Computed values

r²SCAN run on In8Ga2Sn (space group C2/m) finished: imaginary part of the interband dielectric function at 3 eV = 5.6, imaginary part of the interband dielectric function at 5 eV = 1.3
r2SCAN+U run on K2NiF4-type MnSr2O4 finished: elongation of the equilibrium morphology = 1, flatness of the Wulff construction = 1.597, fractional area of the dominant set of symmetry-equivalent faces on the Wulff polyhedron = 45 %, average surface energy of the equilibrium crystal shape = 0.96 J/m^2, ΔE_f (5 nm particle) = -2.632 eV per atom, Wadell sphericity of the Wulff polyhedron = 0.85
r2SCAN+U run on monoclinic Mo4O11 (space group Cc) finished: volume per atom = 15.4 Å^3/atom [experiment: Mo4O11 (Pna21): volume = 15.03 Å³/atom (diffraction)]
r2SCAN+U+rVV10 run on trigonal VMg2I6 (space group P-31m) finished: convex hull distance ΔE_hull = 0.0 meV per atom, density ρ = 4.71 g/cm^3, ΔH_f (incl. SOC) = -1.055 eV per atom